## Mg2Ir5B2As in P4/mbm, no. 127
r²SCAN results
ΔHf: -0.46 eV per atom

## Ca-Th-Ni compound CaTh2Ni2 in P6_3/mmc, no. 194
r2SCAN+rVV10 results
ΔHf: -0.12 eV per atom

## scandium iron germanide (Sc5FeGe2) in Cmcm, no. 63
GGA-PBEsol results
ΔHf: -0.60 eV per atom

## Cd3AlGaSnO8 in Cm, no. 8
revTPSS results
remark: doubtful: it includes the strain energy of another functional's geometry
ΔHf: -1.64 eV per atom

## strontium nickel boride (SrNi12B6) in R-3m, no. 166
r²SCAN results
ΔHf: -0.35 eV per atom

## TiO2(B) in C2/m
r2SCAN+rVV10 results
ΔHf: -3.37 eV per atom
experiment: TiO2 (tetragonal (γ)): formation enthalpy = -944 kJ/mol (298 K)

## ScWTcOs in Pmma
r²SCAN results
ΔHf: -0.31 eV per atom

## lead iron titanium oxide (PbFe3Ti4O12) in Im-3, no. 204
r2SCAN+U results
ΔHf: -2.54 eV per atom

## Mg-Pt-In compound Mg2PtIn2 in P4/mmm, no. 123
r²SCAN results
ΔHf: -0.43 eV per atom

## TmPdPb in P-62m
GGA-PBE results
ΔHf: -0.70 eV per atom

## Lu2ThS4 in Cmmm
r²SCAN results
ΔHf: -2.11 eV per atom

## Mg2Au in Pnma
r²SCAN results
ΔHf: -0.52 eV per atom

## AgBr5Cl4 in P-4
r2SCAN+rVV10 results
ΔHf: -0.17 eV per atom

## rhenium trioxide in Cmcm, no. 63
GGA-PBE results
ΔHf: -1.48 eV per atom
experiment: ReO3 (cubic, Pm-3m): formation enthalpy = -611 kJ/mol (298 K)

## Fe2O3 in I212121
r2SCAN+U results
ΔHf: -1.66 eV per atom
experiment: Fe2O3 (haematite, R-3c): formation enthalpy = -824.2 kJ/mol (298.15 K)

## B2 CaPd
GGA-PBEsol results
ΔHf: -0.62 eV per atom

## Sr-Mg-Bi compound SrMgBi2 in I4/mmm, no. 139
r2SCAN+rVV10 results
ΔHf: -0.73 eV per atom

## technetium cobalt germanide (Tc6CoGe) in Pmm2, no. 25
r²SCAN results
ΔHf: -0.01 eV per atom

## calcium titanium arsenide (Ca5Ti2As6) in Pbam, no. 55
r²SCAN results
ΔHf: -1.26 eV per atom

## AlNi in R-3m
DFT-LDA results
ΔHf: -0.42 eV per atom
experiment: AlNi (Pm-3m): formation enthalpy = -120 kJ/mol (thermochemical measurement)

## ordered Mg0.5Zn0.5O in P3m1, no. 156
MACE-MPA-0 (machine-learned potential) results
ΔHf: -2.17 eV per atom

## Mg-Co compound Mg6Co7 in R-3m, no. 166
GGA-PBE results
ΔHf: 0.03 eV per atom

## lithium gold antimonide (Li2AuSb) in F-43m, no. 216
r²SCAN results
ΔHf: -0.58 eV per atom

## lithium tetrachlorogallate in P2_1/c, no. 14
r2SCAN+rVV10 results
ΔHf: -1.66 eV per atom